Computed values

SiY₃Zn₂ in P4/mmm was studied in GGA-PBEsol, where its volume equals 21.5 Å³/atom.

La2CuAlSe5 in Cmc21 was studied in r²SCAN, where its volume equals 24.3 Å³/atom.

Ge₉PbSi₂ in P3m1 was studied in DFT-LDA, where its volume equals 23.3 Å³/atom.

Within HSE06+D3(BJ), 1T-S₂Ti (+2% uniaxial strain along [11-20]) is found to have a volume of 18.1 Å³/atom. Measurements on unstrained S2Ti (P-3m1) find a volume of 18.96 Å³/atom (diffraction).

Within r²SCAN, AuBa₂Ga₄Zn₃ in P4̄m2 is found to have a volume of 22.2 Å³/atom.

MoFe4Ni in F-43m was studied in r²SCAN, where its volume equals 12.1 Å³/atom.

Within PET-OMAD-S (machine-learned potential), SrAgIn in Imm2 (-0.75% biaxial strain in the (001) plane) is found to have a volume of 26.4 Å³/atom.

Within PET-MAD-S 1.6 (machine-learned potential), RbRhS₂ in R3̄m is found to have a volume of 21.0 Å³/atom.

Ga₂HfMo in Pnma was studied in r²SCAN, where its volume equals 16.7 Å³/atom.

C₂₄H₂₆N₆O₄ in P1̄ was studied in r2SCAN+rVV10, where its volume equals 8.6 Å³/atom.

Within HSE, BIn₄Sb₅ in Imm2 is found to have a volume of 31.0 Å³/atom.

AgAlSe₂ in P3m1 (+1.5% uniaxial strain along [1-100]) was studied in GGA-PBEsol, where its volume equals 21.0 Å³/atom. Experimentally, unstrained AgAlSe2 (I-42d) has a volume of 23.83 Å³/atom (diffraction).

WAu3 in Pmmn (+1.5% uniaxial strain along [010]) was studied in GGA-PBEsol, where its volume equals 16.6 Å³/atom.

Within r²SCAN, Ca4Ir2PdPtN4 in Fmmm is found to have a volume of 16.8 Å³/atom.

TaTiW₈ in P1̄ was studied in HSE, where its volume equals 16.0 Å³/atom.

CoScSi₂ in Cmcm was studied in r²SCAN, where its volume equals 13.7 Å³/atom.

Within r²SCAN, CaO₆TeV in P3̄1c is found to have a volume of 12.7 Å³/atom.

Hg4S3Te in Pm was studied in vdW-DF3-opt2, where its volume equals 28.5 Å³/atom.

Pb2NbO4 in I4/mmm was studied in LAK, where its volume equals 15.7 Å³/atom.

Sc2PtAl3 in R-3m was studied in r²SCAN, where its volume equals 17.3 Å³/atom.

Al₆CaNi in P4/mmm was studied in r²SCAN, where its volume equals 18.3 Å³/atom.

CuMg₂₄Ni₇O₃₂ in P4/mmm was studied in r2SCAN+U, where its volume equals 9.2 Å³/atom.

Within PET-OMat-S (machine-learned potential), MoNiPt₃Si₇ in Pmm2 is found to have a volume of 15.8 Å³/atom.

Within r²SCAN, TiW2Al in Fm-3m is found to have a volume of 15.5 Å³/atom.